First-principles data

According to r²SCAN, orthorhombic Zr₄CO [Pnc2, orthorhombic] has a unscreened plasma energy of free electrons of 2.22 eV, a least unscreened plasma energy over polarisations of 1.91 eV, a lowest plasmon of 16.58 eV, a sunlight absorbed by an opaque piece of 48 %, a daylight through a 10 nm film of 30 % and a width of hyperbolic range of 0.00 eV.
At the r²SCAN level, tetragonal Sn₂Pd₇Zr [I4/mmm, tetragonal] shows a unscreened plasma energy of free electrons of 3.99 eV, a least unscreened plasma energy over polarisations of 3.58 eV, a plasmonic quality −ε1/ε2 at 633 nm of 0.05, a sunlight absorbed by an opaque piece of 41 %, a daylight through a 10 nm film of 15 % and a width of hyperbolic range of 0.00 eV.
At the r²SCAN level, Sc2MnSnC [P4/mmm] shows a unscreened plasma energy of free electrons of 1.82 eV, a lowest plasmon of 15.73 eV, a sunlight absorbed by an opaque piece of 51 %, a daylight through a 10 nm film of 31 % and a mean interband ε2 from 800 to 2500 nm of 29.
According to r²SCAN, orthorhombic Rh₆Sc₅Y [Cmmm, orthorhombic] has a unscreened plasma energy of free electrons of 4.49 eV, a least unscreened plasma energy over polarisations of 4.37 eV, a lowest plasmon of 11.04 eV, a plasmonic quality −ε1/ε2 at 633 nm of 0.51, a sunlight absorbed by an opaque piece of 41 % and a daylight through a 10 nm film of 46 %.
At the r²SCAN level, CoNi2 [I4/mmm] shows a unscreened plasma energy of free electrons of 7.11 eV, a least unscreened plasma energy over polarisations of 6.56 eV, a lowest plasmon of 11.76 eV, a plasmonic quality −ε1/ε2 at 633 nm of 0.42, a sunlight absorbed by an opaque piece of 28 % and a daylight through a 10 nm film of 18 %.
According to r²SCAN, delta′-niobium(III) nitride has a unscreened plasma energy of free electrons of 3.10 eV, a least unscreened plasma energy over polarisations of 2.91 eV, a lowest plasmon of 12.36 eV, an interband onset of 0.59 eV, a sunlight absorbed by an opaque piece of 56 % and a daylight through a 10 nm film of 24 %. When NbN (Fm-3m) is measured, the plasma energy is 7.17 eV (film, 295 K, Drude-Lorentz fit to published optical spectra).
According to r²SCAN, tetragonal Th₂BiN₂ [I4/mmm, tetragonal] has a unscreened plasma energy of free electrons of 4.02 eV, a least unscreened plasma energy over polarisations of 0.29 eV, a lowest plasmon of 1.71 eV, a width of clear window above plasmon of 0.66 eV, a sunlight absorbed by an opaque piece of 57 % and a daylight through a 10 nm film of 79 %.
At the r²SCAN level, monoclinic PtMg₁₁La [C2/m, monoclinic] shows a unscreened plasma energy of free electrons of 3.96 eV, a least unscreened plasma energy over polarisations of 3.59 eV, a lowest plasmon of 11.27 eV, a plasmonic quality −ε1/ε2 at 633 nm of 0.98, a sunlight absorbed by an opaque piece of 27 % and a daylight through a 10 nm film of 26 %.
At the r²SCAN level, rhombohedral AuPt₂Mg₄ [R3̄m, rhombohedral] shows a unscreened plasma energy of free electrons of 5.62 eV, a least unscreened plasma energy over polarisations of 4.73 eV, a lowest plasmon of 14.89 eV, a plasmonic quality −ε1/ε2 at 633 nm of 0.86, a sunlight absorbed by an opaque piece of 30 % and a daylight through a 10 nm film of 27 %.
At the r²SCAN level, tetragonal Ni₄BaAs₃ [P4/mmm, tetragonal] shows a unscreened plasma energy of free electrons of 4.10 eV, a least unscreened plasma energy over polarisations of 1.73 eV, a lowest plasmon of 13.36 eV, a plasmonic quality −ε1/ε2 at 633 nm of 0.54, a sunlight absorbed by an opaque piece of 43 % and a daylight through a 10 nm film of 43 %.
At the r²SCAN level, monoclinic Ga₂Ag₃Mg₂ [C2/m, monoclinic] shows a unscreened plasma energy of free electrons of 5.78 eV, a least unscreened plasma energy over polarisations of 4.17 eV, a lowest plasmon of 10.87 eV, a plasmonic quality −ε1/ε2 at 633 nm of 0.19, a sunlight absorbed by an opaque piece of 33 % and a daylight through a 10 nm film of 19 %.
According to r²SCAN, orthorhombic In₂Mg₅ [Ibam, orthorhombic] has a unscreened plasma energy of free electrons of 5.26 eV, a least unscreened plasma energy over polarisations of 5.04 eV, a lowest plasmon of 11.49 eV, a plasmonic quality −ε1/ε2 at 633 nm of 0.93, a sunlight absorbed by an opaque piece of 25 % and a daylight through a 10 nm film of 12 %.
According to r²SCAN, tetragonal Hf₈Mg [I4/mmm, tetragonal] has a unscreened plasma energy of free electrons of 2.67 eV, a least unscreened plasma energy over polarisations of 2.35 eV, a lowest plasmon of 16.50 eV, a plasmonic quality −ε1/ε2 at 633 nm of 0.25, a sunlight absorbed by an opaque piece of 39 % and a daylight through a 10 nm film of 26 %.
According to r²SCAN, tetragonal Pt₅Ta₄Mg [P4/mmm, tetragonal] has a unscreened plasma energy of free electrons of 5.34 eV, a least unscreened plasma energy over polarisations of 3.48 eV, a lowest plasmon of 14.68 eV, a plasmonic quality −ε1/ε2 at 633 nm of 0.25, a sunlight absorbed by an opaque piece of 36 % and a daylight through a 10 nm film of 19 %.
According to r²SCAN, rhombohedral Mo₈Zr₃Hf [R3m, rhombohedral] has a unscreened plasma energy of free electrons of 5.02 eV, a least unscreened plasma energy over polarisations of 4.92 eV, a lowest plasmon of 10.44 eV, a sunlight absorbed by an opaque piece of 36 %, a daylight through a 10 nm film of 11 % and a width of hyperbolic range of 0.00 eV.
At the r²SCAN level, monoclinic Ga₂Au₃Cu₂ [C2/m, monoclinic] shows a unscreened plasma energy of free electrons of 6.83 eV, a least unscreened plasma energy over polarisations of 6.52 eV, a lowest plasmon of 11.80 eV, a plasmonic quality −ε1/ε2 at 633 nm of 1.2, a sunlight absorbed by an opaque piece of 25 % and a daylight through a 10 nm film of 26 %.
At the r²SCAN level, hexagonal Nb₃RhSe₆ [P6₃22, hexagonal] shows a unscreened plasma energy of free electrons of 1.36 eV, a least unscreened plasma energy over polarisations of 1.26 eV, a lowest plasmon of 21.45 eV, a sunlight absorbed by an opaque piece of 58 %, a daylight through a 10 nm film of 36 % and a width of hyperbolic range of 0.00 eV.
According to r²SCAN, Y4AlGe4 [C2/m] has a unscreened plasma energy of free electrons of 2.91 eV, a least unscreened plasma energy over polarisations of 2.52 eV, a lowest plasmon of 15.20 eV, a sunlight absorbed by an opaque piece of 50 %, a daylight through a 10 nm film of 23 % and a width of hyperbolic range of 0.00 eV.
According to r²SCAN, orthorhombic SnGaIrCa [Amm2, orthorhombic] has a unscreened plasma energy of free electrons of 4.35 eV, a least unscreened plasma energy over polarisations of 3.17 eV, a lowest plasmon of 14.15 eV, a plasmonic quality −ε1/ε2 at 633 nm of 0.19, a sunlight absorbed by an opaque piece of 44 % and a daylight through a 10 nm film of 36 %.
According to r²SCAN, Tc3Pd [P63/mmc] has a unscreened plasma energy of free electrons of 5.58 eV, a least unscreened plasma energy over polarisations of 5.07 eV, a lowest plasmon of 10.16 eV, a sunlight absorbed by an opaque piece of 33 %, a daylight through a 10 nm film of 7 % and a width of hyperbolic range of 0.00 eV.
At the r²SCAN level, HfCoRhIn [F-43m] shows a unscreened plasma energy of free electrons of 3.58 eV, a lowest plasmon of 13.96 eV, a sunlight absorbed by an opaque piece of 51 %, a daylight through a 10 nm film of 25 % and a mean interband ε2 from 800 to 2500 nm of 20.
At the r²SCAN level, tetragonal ZnAu₂Y₃ [P4/mmm, tetragonal] shows a unscreened plasma energy of free electrons of 4.44 eV, a least unscreened plasma energy over polarisations of 4.25 eV, a lowest plasmon of 12.32 eV, a plasmonic quality −ε1/ε2 at 633 nm of 0.21, a sunlight absorbed by an opaque piece of 41 % and a daylight through a 10 nm film of 39 %.
According to r²SCAN, tetragonal Ga₂Cu₂Sr [I4/mmm, tetragonal] has a unscreened plasma energy of free electrons of 6.25 eV, a least unscreened plasma energy over polarisations of 4.77 eV, a lowest plasmon of 12.50 eV, a plasmonic quality −ε1/ε2 at 633 nm of 1.4, a sunlight absorbed by an opaque piece of 27 % and a daylight through a 10 nm film of 33 %.
According to r²SCAN, BaPtGe3 [I4mm] has a unscreened plasma energy of free electrons of 4.66 eV, a least unscreened plasma energy over polarisations of 3.99 eV, a lowest plasmon of 12.95 eV, a sunlight absorbed by an opaque piece of 43 %, a daylight through a 10 nm film of 26 % and a width of hyperbolic range of 0.00 eV.
At the r²SCAN level, monoclinic Ga₂Sc₄S [C2/m, monoclinic] shows a unscreened plasma energy of free electrons of 2.83 eV, a least unscreened plasma energy over polarisations of 2.05 eV, a lowest plasmon of 15.09 eV, a sunlight absorbed by an opaque piece of 48 %, a daylight through a 10 nm film of 32 % and a width of hyperbolic range of 0.00 eV.
At the r²SCAN level, monoclinic Cu₂Pd₃Y₂ [C2/m, monoclinic] shows a unscreened plasma energy of free electrons of 3.92 eV, a least unscreened plasma energy over polarisations of 3.26 eV, a lowest plasmon of 8.43 eV, a plasmonic quality −ε1/ε2 at 633 nm of 0.36, a sunlight absorbed by an opaque piece of 38 % and a daylight through a 10 nm film of 33 %.
According to r²SCAN, orthorhombic IrLuGe [Pnma, orthorhombic] has a unscreened plasma energy of free electrons of 2.48 eV, a least unscreened plasma energy over polarisations of 1.98 eV, a lowest plasmon of 18.16 eV, a sunlight absorbed by an opaque piece of 53 %, a daylight through a 10 nm film of 30 % and a width of hyperbolic range of 0.00 eV.
At the r²SCAN level, SrPd2Sb [R-3m] shows a unscreened plasma energy of free electrons of 4.84 eV, a least unscreened plasma energy over polarisations of 1.36 eV, a lowest plasmon of 2.65 eV, a width of clear window above plasmon of 0.00 eV, a plasmonic quality −ε1/ε2 at 633 nm of 0.22 and a sunlight absorbed by an opaque piece of 45 %.
At the r2SCAN+U level, trigonal Mn₂SrO₆ [P3̄1m, trigonal] shows a unscreened plasma energy of free electrons of 1.04 eV, a least unscreened plasma energy over polarisations of 0.98 eV, a sunlight absorbed by an opaque piece of 79 %, a daylight through a 10 nm film of 82 % and a width of hyperbolic range of 0.00 eV.
According to r²SCAN, NiPd3Ga4 [R3] has a unscreened plasma energy of free electrons of 4.18 eV, a least unscreened plasma energy over polarisations of 4.11 eV, a lowest plasmon of 17.40 eV, a sunlight absorbed by an opaque piece of 42 %, a daylight through a 10 nm film of 19 % and a width of hyperbolic range of 0.00 eV.
At the r²SCAN level, tetragonal Ga₄Nb₂La [I4/mmm, tetragonal] shows a unscreened plasma energy of free electrons of 3.24 eV, a least unscreened plasma energy over polarisations of 2.86 eV, a lowest plasmon of 15.29 eV, a sunlight absorbed by an opaque piece of 47 %, a daylight through a 10 nm film of 21 % and a width of hyperbolic range of 0.00 eV.
At the r²SCAN level, orthorhombic InAu₃La₂ [Fmmm, orthorhombic] shows a unscreened plasma energy of free electrons of 3.82 eV, a least unscreened plasma energy over polarisations of 3.73 eV, a lowest plasmon of 11.58 eV, a plasmonic quality −ε1/ε2 at 633 nm of 0.45, a sunlight absorbed by an opaque piece of 39 % and a daylight through a 10 nm film of 37 %.